Calculated properties

crystal & symmetry & system & method & remark & result & measured \\
\hline
ScCu5Sb & P4/mmm & - & DFT (PBEsol) & - & formation enthalpy 0.1 eV per atom & - \\
Si & - & N migration by the interstitial mechanism, diamond-cubic, charge -1 & RPA+ on r2SCAN's orbitals & r2SCAN's gap at that k-point is only 0.36 eV in one structure, and the RPA is unsure at small gaps & migration energy for three-dimensional diffusion 0.43 eV & - \\
Ca3Pd7In2 & R-3m & - & DFT (r2SCAN) & - & Ca 3d projected DOS at the Fermi level (states/eV per Ca atom) 0.26; Pd 4d projected DOS at the Fermi level (states/eV per Pd atom) 0.23; In 5s projected DOS at the Fermi level (states/eV per In atom) 0.080; In 5p projected DOS at the Fermi level (states/eV per In atom) 0.54 & - \\
Ba2Sb2Te5 (012) & P212121 & - & DFT (r2SCAN) & - & surface energy per unit area 0.2 J/m2 & - \\
Cs4Al2O5 & Pnma & - & hybrid DFT (HSE06) & - & theoretical minimum vertical gap between the valence and conduction bands 4.01 eV & - \\
Sc4MnRu3 & I4/mmm & - & DFT (r2SCAN) & - & plasma energy 3.98 eV; RMS Fermi velocity 4.25 ×10⁵ m/s; ρ_0 × λ 14.4 ×10⁻¹⁶ Ω m²; minimum unscreened plasma frequency 3.28 eV; max. plasma freq. 4.29 eV; figure of merit ρλ along the optimal transport axis 12.4 ×10⁻¹⁶ Ω m² & - \\
Zn4B6O12S & I-43m & holes & r2SCAN with spin–orbit coupling & The holes are so heavy that they may hop rather than move in bands, which the calculation assumes & peak τ-scaled power factor σS²/τ at room temperature 23 ×10¹⁰ W/(m K² s); peak τ-scaled power factor σS²/τ at 600 K 25 ×10¹⁰ W/(m K² s); peak τ-scaled power factor σS²/τ at 900 K 26 ×10¹⁰ W/(m K² s) & - \\
Hg3CdF8 & Pm-3m & - & DFT (r2SCAN) & - & theoretical E_g 1.9 eV & - \\
tellurium disulfide & R-3m & - & r2SCAN+rVV10 & - & bulk modulus B 32 GPa & - \\
CeAl & Cmcm & - & DFT (r2SCAN) & - & V/N 25 Å3/atom & - \\
TaAlC2 & P4/mmm & cell parameters taken from HfAlC2 & DFT (r2SCAN) & without LO-TO splitting & highest Γ-point phonon frequency 562 cm-1 & - \\
Pb3CdSe4 & C2/m & - & PET-OMAD-S (machine-learned potential) & - & formation enthalpy -0.5 eV per atom & - \\
alpha-monocalcium silicate & C2/c & - & DFT (r2SCAN) & - & mean Ca Bader volume 12.0 Å^3; mean Si Bader volume 2.9 Å^3; mean O Bader volume 17.0 Å^3 & - \\
trithorium tetraphosphide & I-43d & - & DFT (r2SCAN) & - & (∂E_g/∂T)_V at room temperature -0.12 meV/K; constant-volume zero-point band-gap renormalisation -38 meV; electron-phonon renormalization of the band gap at room temperature (fixed lattice) -61 meV & - \\
K3GdGe3O8(OH)2 & Pnma & - & DFT (r2SCAN) & - & effective valence band density of states (300 K) 2.7e+20 cm⁻³; separation of the two highest valence bands in the VBM spin channel 0.00 eV; separation of the valence-band edges of the two spin channels 0.22 eV & - \\
Ca2Ta2O7 & Fd-3m & - & DFT (r2SCAN) & - & hole polaron level above the VBM 1.39 eV; STH binding energy 0.517 eV & - \\
C14H8ClCuN5O4 & Cc & - & r2SCAN+rVV10 & - & effective valence band density of states (300 K) 1.2e+21 cm⁻³; separation of the two highest valence bands in the VBM spin channel 0.00 eV; separation of the valence-band edges of the two spin channels 0.01 eV & - \\
Ni2PtCu5 & I4/mmm & - & r2SCAN with spin–orbit coupling & - & orbital moment of Pt for c-axis magnetisation 0.003 Bohr magnetons; Ni orbital moment for magnetization along the a axis 0.022 Bohr magnetons; Pt orbital moment for magnetization along the a axis -0.001 Bohr magnetons & - \\
NaYW2O8 & I-4 & - & DFT (r2SCAN) & - & formation enthalpy -2.7 eV per atom & - \\
Cs2La2US6 & C2/m & - & r2SCAN+rVV10 & - & energy above hull (E_hull) 32 meV/atom; cohesive energy 5.21 eV per atom; D_calc 4.32 g/cm3; formation energy per atom including spin-orbit coupling -2.077 eV per atom & - \\
Mg2Al2Se5 & P-3m1 & Be_Al, growth conditions giving the lowest defect formation energy & r2SCAN+rVV10 with HSE06 band edges & further charges may be stable & formation energy for E_F in the middle of the band gap -0.13 eV & - \\
MoTa on a-Al2O3 & - & - & DFT (r2SCAN) & a learned potential made the glass & vacuum WF of the gate electrode with the dielectric removed 4.00 eV; ideal work of separation with unrelaxed surfaces 2.68 J/m2 & - \\
BaAgInGa2 & Imm2 & - & LAK & - & N(E) within ~0.2 eV of E_F 0.364 states/eV per atom & - \\
TiMnIrGa & I-4m2 & - & DFT (r2SCAN) & - & energy above hull (E_hull) 28 meV/atom; cohesive energy 5.10 eV per atom; D_calc 10.5 g/cm3; formation energy per atom including spin-orbit coupling -0.624 eV per atom & - \\
SrZnOSe & P63mc & - & DFT (r2SCAN) & - & principal EFG component V_zz at the Se site -9.12 ×10²¹ V/m²; asymmetry parameter of the electric field gradient at Se 0.00 & - \\
junction between ZnCdSe (Zn content 6.25%) and CdMgSe (Cd content 62.5%), coherently strained to (001)-oriented Zn0.125Cd0.875Se & - & - & HSE06 with spin–orbit coupling & - & conduction band discontinuity ΔE_c (positive if higher in Cd0.625Mg0.375Se) 0.402 eV; valence band discontinuity ΔE_v (positive if higher in Zn0.0625Cd0.9375Se) 0.271 eV; theoretical bandgap of Zn0.0625Cd0.9375Se 1.41 eV; theoretical bandgap of Cd0.625Mg0.375Se 2.08 eV & - \\
half-Heusler HfCoSb & F-43m & - & DFT (r2SCAN) & - & B/G ratio 1.67; longitudinal sound velocity 5.03 km s⁻¹; S-wave velocity V_S 2.90 km s⁻¹; mean acoustic wave velocity 3.22 km s⁻¹; Debye temperature T_D 364 K; glass limit of κ_lat 0.87 W m⁻¹ K⁻¹ & longitudinal speed of sound = 4.743 km/s, transverse speed of sound = 2.721 km/s, Debye temperature = 340 K (polycrystal, from elastic constants, from speeds of sound) \\
V2O3F & C2 & - & r2SCAN+U & - & J_s 0.56 T & - \\
VRu2Rh & P4/mmm & - & DFT (r2SCAN) & metallic, and in good metals electrons carry most of the heat & B/G ratio 1.92; longitudinal sound velocity 6.73 km s⁻¹; S-wave velocity V_S 3.73 km s⁻¹; mean acoustic wave velocity 4.16 km s⁻¹; Debye temperature T_D 521 K; glass limit of κ_lat 1.4 W m⁻¹ K⁻¹ & - \\
SrPd2GaSb & P4/nmm & - & DFT (r2SCAN) & - & D_calc 7.56 g/cm3 & - \\
Zr4Al2S & I-42d & spin-orbit: if heavy & DFT (r2SCAN) & - & 300 K resistivity of 8-nm-wide square nanowires from r2SCAN, corrected for spin-orbit interaction where applicable 97.0 μΩ·cm & - \\
TiNb2Ir5 & Pbam & - & DFT (r2SCAN) & - & reflectivity for light of wavelength 450 nm 59 %; reflectivity for light of wavelength 550 nm 57 %; reflectivity for light of wavelength 633 nm 57 %; reflectivity for light of wavelength 650 nm 57 % & - \\